crystal; symmetry; system; theory; remark; result; experimental value
monoclinic C10H2I2O2S2; P21/c; -; r2SCAN+rVV10; -; "energy above the hull (EAH) 322 meV atom⁻¹; cohesive energy Ec 5.33 eV atom⁻¹; ρ_calc 2.74 g cm⁻³; ΔHf (incl. SOC) 0.030 eV atom⁻¹"; -
monoclinic Zn3Ir2Ca4; C2/m; -; r2SCAN; -; density of states at the Fermi energy 0.45 per eV per atom; -
orthorhombic HPN2; P212121; -; HISS; -; calculated band gap 7.08 eV; -
orthorhombic AuBaF; Cmcm; -; r2SCAN+rVV10; elastically unstable; "elastic modulus c11 68.1 GPa; elastic modulus c12 33.6 GPa; elastic modulus c13 31.4 GPa; elastic modulus c22 47.2 GPa; elastic modulus c23 47.3 GPa; elastic modulus c33 85.5 GPa"; -
orthorhombic Ag5Y6Ge; Cmmm; -; r2SCAN; -; "ratio of absorption cross-section to particle volume for a small sphere suspended in water at wavelengths of 400 to 700 nm 23 μm²/μm³; ratio of absorption cross-section to particle volume for a small sphere suspended in water at wavelengths of 700 to 1350 nm 8.3 μm²/μm³"; -
monoclinic UCdSr2O6; P21/c; -; r2SCAN shifted to the HSE06 gap; -; "photon energy hν at the 1 per micron onset of direct absorption 4.65 eV; calculated absorption onset relative to the band gap 0.89 eV; photon energy hν at the 10 per micron onset of direct absorption 4.92 eV; direct-transition absorption coefficient α(589 nm) 0.00 per μm; ideal solar conversion efficiency of a 0.5 micron thick PV cell without phonon-assisted absorption 0.0 %"; -
orthorhombic CaBaSi; Pnma; -; r2SCAN; -; calculated direct band gap 0.44 eV; -
orthorhombic Ga2NP(110) surface; Pmc21; slab thickness = 15.2 Å; PBEsol; -; conduction band minimum below the vacuum level 4.30 eV; -
monoclinic HfCu2TeSeS; C2/m; -; r2SCAN shifted to the HSE06 gap; -; "calculated absorption onset relative to the band gap 0.29 eV; photon energy hν at the 10 per micron onset of direct absorption 1.96 eV; direct-transition absorption coefficient α(589 nm) 14 per μm; ideal solar conversion efficiency of a 0.5 micron thick PV cell without phonon-assisted absorption 20.2 %"; -
rhombohedral Mg17CaBa; R3m; -; r2SCAN; -; "λ 0.31; relative contribution of the three lowest phonon branches to λ 11 %; superconducting Tc 0.00 K; Tc^aniso 0.00 K; γ (with electron-phonon mass enhancement) 31 mJ/(K² mol of formula units); DOS at EF summed over both spin channels 0.52 per eV per atom"; -
tetragonal GaZnBaGe2; I-4m2; -; r2SCAN; -; K0 55 GPa; -
IrIn2BiO8; Cmmm; +1.6% biaxial strain in the (001) plane; SevenNet-l3i5 (machine-learned potential); -; volume 13.5 Å³/atom; -
monoclinic RuLa2CaO6; P21/c; -; r2SCAN and HSE06; -; static k value 21.3; -
La6CBi2; Fm-3m; -; r2SCAN+rVV10; -; "interband imaginary permittivity ε″ at 3 eV 17; interband imaginary permittivity ε″ at 5 eV 8.9"; -
tetragonal PtSrSb; I41md; -; r2SCAN+rVV10; -; "Re(ε) at 633 nm -2.6; imaginary relative permittivity (2nk) at 633 nm 14"; -
cubic IrSrCsH6; F-43m; keeping the CsBaIrH6 lattice; AK13; -; "one-third of the trace of the high-frequency dielectric tensor 2.808; n∞ (orientational average) 1.676; ne − no 0.000"; -
tetragonal Cu2BiYO2Se2; P4mm; -; r2SCAN shifted to the HSE06 gap with spin–orbit coupling; -; "ordinary refractive index at 589 nm 3.68; index of refraction along c at a wavelength of 589 nm 3.58"; -
Hf3Pd; Pm-3n; -; PET-OMat-S (machine-learned potential); without LO-TO splitting; highest Γ-point phonon frequency 199 1/cm; -
monoclinic lanthanum(III) sulfide (La2S3); C2/m; -; r2SCAN+rVV10; -; effective mass of electrons 0.73 m₀; -
orthorhombic AlBiSe3; Ama2; -; r2SCAN+rVV10; elastically unstable; "elastic modulus c44 -7.9 GPa; elastic modulus c55 24.1 GPa; elastic modulus c66 -3.2 GPa"; -
trigonal Zn7MgS8; P3m1; -; r2SCAN; -; volume 20.0 Å³/atom; -
kesterite CZGeS; I-4; -; r2SCAN; -; "a-axis length 5.307 Å; cell length c 10.53 Å; ρ_calc 4.407 g cm⁻³; average distance from each atom to its closest neighbor 2.274 Å"; "a = 5.342, c = 10.51 Å (X-ray diffraction); Cu2ZnGeS4 (orthorhombic, Pmn21): density = 4.34 g/cm³ (experimental density)"
α-gallium(III) arsenate; -; As interstitial (As_i), at the chemical potential limit most favorable to the defect; r2SCAN with HSE06 band edges; further charges may be stable; "formation energy at the VBM for charge state +3 -4.83 eV; formation energy at the VBM for charge state +2 -2.04 eV; formation energy at the VBM for charge state +1 1.21 eV; formation energy at the VBM for charge state 0 6.46 eV"; -
MnNi4Ga3; R-3m; (10-11) surface, ending in half a plane of Ni over Mn; r2SCAN; -; electron work function 4.03 eV; -